DFT results

Within MACE-MPA-0 (machine-learned potential), Hf2NbV5S12 in P1, #1 ((001) in-plane biaxial strain of +3.6%) is found to have an atomic volume of 21 Å3/atom.
Within r²SCAN, TlAsS2 in Cc, #9 is found to have an atomic volume of 27 Å3/atom. In experiments on TlAsS2 (P21/c), the volume is 25.61 Å³/atom (diffraction).
RbAgNpBr6 in P-31c, #163 was studied in r²SCAN+rVV10, where its atomic volume equals 37 Å3/atom.
Within MACE-MPA-0 (machine-learned potential), YScAl4N6 in Pm, #6 is found to have an atomic volume of 11 Å3/atom.
arsenopyrite-type RuSbTe was studied in PET-OMat-S+D3(BJ) (machine-learned potential), where its atomic volume equals 22 Å3/atom.
Within r²SCAN, TaW3 in Fm-3m, #225 is found to have an atomic volume of 16 Å3/atom.
Y3Ni3Ge in C2/m, #12 was studied in r²SCAN, where its atomic volume equals 19 Å3/atom.
ZnAl14P16 in I-42m, #121 was studied in r²SCAN, where its atomic volume equals 20 Å3/atom.
silver pyrotungstate in P-1, #2 was studied in r²SCAN, where its atomic volume equals 14 Å3/atom. Experiment gives Ag2W2O7 (P-1) a volume of 13.88 Å³/atom (diffraction).
TlMnGeCl6 in P312, #149 was studied in r²SCAN+U+rVV10, where its atomic volume equals 28 Å3/atom.
FeSeS in Pmn21, #31 was studied in r²SCAN, where its atomic volume equals 15 Å3/atom.
DyCo2B2 in I4/mmm, #139 was studied in r²SCAN, where its atomic volume equals 12 Å3/atom.